formula, symmetry, case, theory, remark, result, measured
trigonal RbNaNpBr6, "P-31c, no. 163", -, r2SCAN+rVV10 shifted to the HSE06 gap, -, long-wavelength refractive index 1.73; electronic part of the relative permittivity (ε_el) 3.00; refractive index at 589 nm 1.77; Δn(λ → ∞) 0.004; Δn(589 nm) 0.005; reciprocal dispersive power 23, -
C16H19IO3S, P-1, -, r2SCAN+rVV10, -, I quadrupolar coupling magnitude 1793 MHz; maximum iodine nuclear quadrupole resonance (NQR) frequency 538 MHz, -
Ta2RuPtSn2, I-42d, "In on Sn's site, in the growth that favours it most", r2SCAN with HSE06 band edges, -, energy of defect formation with the Fermi level at the gap centre 0.67 eV, -
rhombohedral RbZn2(BO3)Cl2, "R32, no. 155", "substitutional beryllium impurity at the boron site, at the defect's most favorable μ limit", r2SCAN with HSE06 band edges, further charges may be stable, energy of defect formation with the Fermi level at the gap centre 1.47 eV, -
tetragonal Pr2Pd2In, "P4/mbm, no. 127", -, r2SCAN meta-GGA, -, "optical dielectric constant (real part, 633 nm) -1.2; absorptive part ε_2 of the complex permittivity for 633 nm light 15", -
orthorhombic Ba3Ga2Sn2, "Immm, no. 71", -, r2SCAN meta-GGA, -, bare Drude plasma energy 2.05 eV; smallest principal Drude plasma energy ħω_p 0.82 eV; position of the lowest plasmon resonance 10.25 eV; onset of interband transitions 0.37 eV; solar absorptivity of the opaque material 57 %; daylight transmission at 10 nm thickness 26 %, -
monoclinic KSbS2(001), "C2/c, no. 15", "top layer S, then KSb, from the bulk band edges", r2SCAN+rVV10, -, surface ionisation energy 4.85 eV, -
Nb2NiZn, P4/mmm, -, r2SCAN meta-GGA, -, interband ε_2 averaged over 800–2500 nm 37, -
rhombohedral Ni2ZrSnO6, "R3, no. 146", -, r2SCAN+U, -, first-order pressure coefficient of the electronic gap 16.9 meV/GPa; computed volume deformation potential of the band gap a_V -3.20 eV; computed rate of change of the minimum vertical gap with the natural logarithm of volume -3.39 eV; logarithmic volume derivative of the magnetic moment 0.10; bulk modulus 190 GPa, -
trigonal K2RaMnV2O8, "P-3m1, no. 164", -, r2SCAN+U shifted to the HSE06 gap, -, real part of the refractive index at 589 nm with the electric field perpendicular to c 1.98; c-axis refractive index at 589 nm 2.00, -
triclinic C4H8CuO6, "P-1, no. 2", -, r2SCAN+rVV10, -, energy offset ΔE to the next same-spin valence band 0.00 eV, -
tetragonal Ba4In2N, "I41/amd, no. 141", -, r2SCAN meta-GGA, -, magnetization 0.037 T; spin polarization of the density of states at the Fermi level -66 %, -
InGeSe, R-3m, -, Boltzmann equation in r2SCAN+rVV10, -, "off-diagonal fraction κ_OD/κ_L at 300 K (BTE, r2SCAN) 0.37 %; r2SCAN BTE phonon thermal conductivity κ_ph in the direction of poorest heat conduction at 300 K 1.93 W m⁻¹ K⁻¹; mean fractional phonon linewidth at T = 300 K from r²SCAN Boltzmann transport calculations 0.59 %; r²SCAN+rVV10 κ_l,avg at T = 300 K 11.5 W m⁻¹ K⁻¹", -
orthorhombic LaHfNO2, "Imma, no. 74", external pressure of 2.5 GPa, r2SCAN meta-GGA, -, volume per atom 13.6 Å3/atom, -
InGaZnO4, R3m, at 2.5 GPa, evGW0@PBEsol, -, computed direct band gap 3.350 eV, "InGaZnO4 (R-3m) at ambient pressure: band gap 3.27 eV (powder, optical gap)"
Ir5Sn7, I4mm, -, r2SCAN meta-GGA, -, nearest-neighbour bond length d(Ir–Sn) 2.60 Å, -